| formula | space group | system | method | result | observed |
|---|---|---|---|---|---|
| CaAg2Al3 | P6/mmm | - | r2SCAN, harmonic | ratio of the frequencies just above and just below the lowest phonon gap in r2SCAN (1 for a gapless spectrum) 1.12; phonon zero-point energy computed with the r2SCAN functional 32.8 meV/atom; harmonic vibrational entropy at 298 K from r2SCAN 198.0 J/(mol K) | - |
| SrTb2O4 | Pnma | - | r²SCAN | isochoric heat capacity CV at T = 50 K 30.8 J/(mol K); isochoric heat capacity CV at T = 100 K 72.8 J/(mol K); isochoric heat capacity CV at T = 200 K 125.3 J/(mol K); isochoric heat capacity CV at T = 298 K 147.7 J/(mol K); isochoric heat capacity CV at T = 600 K 166.6 J/(mol K); isochoric heat capacity CV at T = 1000 K 171.5 J/(mol K) | - |
| Ca4Ag3F12 | Im-3 | - | r²SCAN | energy above the hull (EAH) 82 meV/atom; cohesive energy Ec 4.50 eV/atom; electronic DOS g(EF) 0.79 per eV per atom; bare linear specific-heat coefficient γb 35.5 mJ/(mol K²); calculated density 3.85 g/cm³ | - |
| NbMnRu2 | Fm-3m | - | r²SCAN | energy above the hull (EAH) 0.0 meV/atom; cohesive energy Ec 5.88 eV/atom; electronic DOS g(EF) 0.77 per eV per atom; bare linear specific-heat coefficient γb 7.24 mJ/(mol K²); calculated density 9.82 g/cm³ | - |
| Ta2Ti3N5 | P-6m2 | - | PBEsol+DMFT | electronic specific-heat coefficient γ 25.63 mJ/(mol K²) | - |
| VAu | P4/nmm | external pressure of 16 GPa | PBEsol+DMFT | electronic specific-heat coefficient γ 13.444 mJ/(mol K²) | - |
| NbMo4 | C2/m | - | r²SCAN | energy above the hull (EAH) 14 meV/atom; cohesive energy Ec 5.85 eV/atom; electronic DOS g(EF) 0.49 per eV per atom; bare linear specific-heat coefficient γb 5.75 mJ/(mol K²); calculated density 9.87 g/cm³ | Nb0.2Mo0.8 (alloy, bcc, Im-3m): Sommerfeld coefficient 1.49 mJ/(mol K²) |
| ScTi2N2 | Immm | - | r²SCAN | S_vib at 50 K 1.5 J/(mol K); S_vib at 100 K 12.5 J/(mol K); S_vib at 200 K 47.5 J/(mol K); S_vib at 298 K 81.0 J/(mol K); S_vib at 600 K 156.0 J/(mol K); S_vib at 1000 K 217.0 J/(mol K) | - |
| Zn3GaRhO6 | R3m | - | r²SCAN | S_vib at 50 K 12 J/(mol K); S_vib at 100 K 50 J/(mol K); S_vib at 200 K 134 J/(mol K); S_vib at 298 K 209 J/(mol K); S_vib at 600 K 374 J/(mol K); S_vib at 1000 K 507 J/(mol K) | - |
| Ta5Mn4Fe | P4/mmm | - | r²SCAN | energy above the hull (EAH) 16 meV/atom; cohesive energy Ec 5.84 eV/atom; electronic DOS g(EF) 0.41 per eV per atom; bare linear specific-heat coefficient γb 9.6 mJ/(mol K²); calculated density 13.86 g/cm³; formation enthalpy with spin-orbit coupling -0.121 eV/atom | - |
| Sc4Pd3Pt2 | C2/m | - | r²SCAN | energy above the hull (EAH) 72 meV/atom; cohesive energy Ec 5.45 eV/atom; electronic DOS g(EF) 0.51 per eV per atom; bare linear specific-heat coefficient γb 10.89 mJ/(mol K²); calculated density 9.47 g/cm³; formation enthalpy with spin-orbit coupling -1.016 eV/atom | - |
| NiHfTe | Cmcm | - | r2SCAN+rVV10 | energy above the hull (EAH) 108 meV/atom; cohesive energy Ec 5.33 eV/atom; electronic DOS g(EF) 0.51 per eV per atom; bare linear specific-heat coefficient γb 3.60 mJ/(mol K²); calculated density 9.57 g/cm³; formation enthalpy with spin-orbit coupling -0.631 eV/atom | - |
| La4PSe2S | P2/m | - | r2SCAN+rVV10 | energy above the hull (EAH) 1 meV/atom; cohesive energy Ec 5.87 eV/atom; electronic DOS g(EF) 0.46 per eV per atom; bare linear specific-heat coefficient γb 8.64 mJ/(mol K²); calculated density 5.91 g/cm³ | - |
| CaRhBi2 | P4/nmm | - | r2SCAN+rVV10, harmonic, at constant volume | harmonic heat capacity at 298 K by r2SCAN 97.2 J/(mol K) | - |
| La2C2S | C2/c | - | r²SCAN | energy above the hull (EAH) 35 meV/atom; cohesive energy Ec 6.41 eV/atom; electronic DOS g(EF) 0.30 per eV per atom; bare linear specific-heat coefficient γb 3.55 mJ/(mol K²); calculated density 5.33 g/cm³ | - |
| B20 FeGe | P213 | - | r²SCAN | isochoric heat capacity CV at T = 50 K 11.0 J/(mol K); isochoric heat capacity CV at T = 100 K 29.6 J/(mol K); isochoric heat capacity CV at T = 200 K 43.0 J/(mol K); isochoric heat capacity CV at T = 298 K 46.6 J/(mol K); isochoric heat capacity CV at T = 600 K 49.0 J/(mol K); isochoric heat capacity CV at T = 1000 K 49.6 J/(mol K) | heat capacity 51.7 J/(mol K) (cubic B20, single crystal, 298 K, heat-pulse calorimetry) |